{"formula": "W3CrB4", "sg": "Imm2", "xc": "DFT-r2SCAN", "formation energy [eV per atom]": -0.36}
{"formula": "Na2UNpO6", "sg": "P21/c", "xc": "r2SCAN+U", "formation energy [eV per atom]": -2.99}
{"formula": "Tl3La2HoSe6", "sg": "C2/m", "xc": "r2SCAN+rVV10", "formation energy [eV per atom]": -1.63}
{"formula": "Mo2TiN", "sg": "P63/mmc", "xc": "DFT-PBEsol", "formation energy [eV per atom]": -0.23}
{"formula": "GaBr2F", "sg": "Pnna", "xc": "r2SCAN+rVV10", "formation energy [eV per atom]": -1.53}
{"formula": "CaLiBi", "sg": "P63/mmc", "xc": "SevenNet-0 (machine-learned potential)", "formation energy [eV per atom]": -0.79}
{"formula": "LiSrLaF6", "sg": "P3", "xc": "DFT-HSE06", "formation energy [eV per atom]": -3.93}
{"formula": "FeCo2Pt6", "sg": "C2/m", "xc": "DFT-r2SCAN", "formation energy [eV per atom]": -0.18}
{"formula": "Pb5SnTe6", "sg": "C2/m", "xc": "DFT-r2SCAN", "formation energy [eV per atom]": -0.47}
{"formula": "Fr4RbHg3F12", "sg": "Im-3m", "xc": "DFT-r2SCAN", "formation energy [eV per atom]": -2.26}
{"formula": "Rb3Nd2DySe6", "sg": "C2/m", "xc": "r2SCAN+rVV10", "formation energy [eV per atom]": -2.03}
{"formula": "SbAlO3", "sg": "R3m", "xc": "DFT-PBEsol", "formation energy [eV per atom]": -2.19}
{"formula": "FeGeSi30", "sg": "P1", "xc": "DFT-r2SCAN", "formation energy [eV per atom]": 0.08}
{"formula": "La6GeS5", "sg": "C2/m", "xc": "r2SCAN+rVV10", "formation energy [eV per atom]": -2.25}
{"formula": "InSbSTe2", "sg": "Cm", "xc": "SCAN", "remark": "doubtful: it includes the strain energy of another functional's geometry", "formation energy [eV per atom]": -0.01}
{"formula": "Pt8B2P", "sg": "C2/m", "xc": "DFT-r2SCAN", "formation energy [eV per atom]": -0.26}
{"formula": "Ta3MnFe2", "sg": "P4/mmm", "xc": "TM", "formation energy [eV per atom]": -0.21}
{"formula": "HfPd", "sg": "Pmma", "xc": "DFT-PBEsol", "formation energy [eV per atom]": -0.63, "experimental value": "HfPd (Cmcm): formation enthalpy = -134.8 kJ/mol (high-temperature mixing calorimetry at 1400 K)"}
{"formula": "ZrCo3Al2", "sg": "P4/mmm", "xc": "r2SCAN-L", "remark": "doubtful: it includes the strain energy of another functional's geometry", "formation energy [eV per atom]": -0.42}
{"formula": "MnTa2Se6", "sg": "C2/m", "xc": "r2SCAN+rVV10", "formation energy [eV per atom]": -0.82}
{"formula": "ZnInAl", "sg": "P21/m", "xc": "DFT-r2SCAN", "formation energy [eV per atom]": 0.07}
{"formula": "CsRb3K2Bi2", "sg": "P3m1", "xc": "r2SCAN+rVV10", "formation energy [eV per atom]": -0.51}
{"formula": "Pb5Se6", "sg": "C2/m", "xc": "DFT-r2SCAN", "formation energy [eV per atom]": -0.52}
{"formula": "YbAl3(BO3)4", "sg": "R32", "xc": "DFT-r2SCAN", "formation energy [eV per atom]": -3.02}